First-principles data

Task: estimate the r2SCAN+rVV10 result for Sn2TiSiO6 (space group R3) (remark: without LO-TO splitting).
Answer: ω_max(Γ) 741 cm^-1

Task: estimate the r²SCAN result for beta-BaHfP2O8 ((0001) biaxial strain, ε = -0.75%) (remark: without LO-TO splitting).
Answer: ω_max(Γ) 1219 cm^-1

Task: estimate the PET-OMat-S (machine-learned potential) result for Hg2Cd3S4Se (space group R3m) (+3% biaxial strain in the (0001) plane) (remark: without LO-TO splitting).
Answer: ω_max(Γ) 265 cm^-1

Task: estimate the r²SCAN result for SrMo2Si2C (space group No. 123) (applied [100]–[001] shear of +1.2%) (remark: without LO-TO splitting).
Answer: ω_max(Γ) 541 cm^-1

Task: estimate the MACE-MPA-0 (machine-learned potential) result for HfTi2C3 (space group No. 156) (remark: without LO-TO splitting).
Answer: ω_max(Γ) 551 cm^-1

Q: What does PBEsol give for RbK5P2 (space group No. 156) ((0001) biaxial strain, ε = -0.75%) (remark: without LO-TO splitting)?
A: The ω_max(Γ) is 167 cm^-1.

Task: estimate the PET-OMat-S (machine-learned potential) result for CrPt4PdP (space group No. 123) (remark: without LO-TO splitting).
Answer: ω_max(Γ) 328 cm^-1

Task: estimate the r²SCAN result for TiNH (space group No. 216) (cell parameters taken from ZrNH) (remark: without LO-TO splitting).
Answer: ω_max(Γ) 850 cm^-1

Task: estimate the PBEsol result for PtPd2Al (space group P4/mmm) (on the lattice of PtPd2In) (remark: without LO-TO splitting).
Answer: ω_max(Γ) 182 cm^-1

Task: estimate the SevenNet-0 (machine-learned potential) result for sodium bismuth titanate (space group No. 146) (remark: without LO-TO splitting).
Answer: ω_max(Γ) 756 cm^-1

Q: What does HSE06 give for Sc3Pd2Zn (space group P4/mmm) (remark: without LO-TO splitting)?
A: The ω_max(Γ) is 272 cm^-1.

Q: What does PET-MAD-S 1.6+D3(BJ) (machine-learned potential) give for Zn2Sc2S2Se3 (space group No. 164) (remark: without LO-TO splitting)?
A: The ω_max(Γ) is 467 cm^-1.

Q: What does MACE-MPA-0 (machine-learned potential) give for CaCu4P2 (space group R-3m) (remark: without LO-TO splitting)?
A: The ω_max(Γ) is 270 cm^-1.

Task: estimate the PBEsol result for LaPdZnGa2 (space group No. 119) (remark: without LO-TO splitting).
Answer: ω_max(Γ) 217 cm^-1

Q: What does rev-vdW-DF2 give for scheelite-type CaMoO4 (space group I41/a) (remark: without LO-TO splitting)?
A: The ω_max(Γ) is 864 cm^-1.
Experiment gives CaMoO4 (I41/a) a highest zone-centre phonon of 877 cm⁻¹ (Raman spectroscopy).

Task: estimate the SevenNet-0 (machine-learned potential) result for MnRuNiAl (space group F-43m) (+0.75% uniaxial strain along [001]) (remark: without LO-TO splitting).
Answer: ω_max(Γ) 285 cm^-1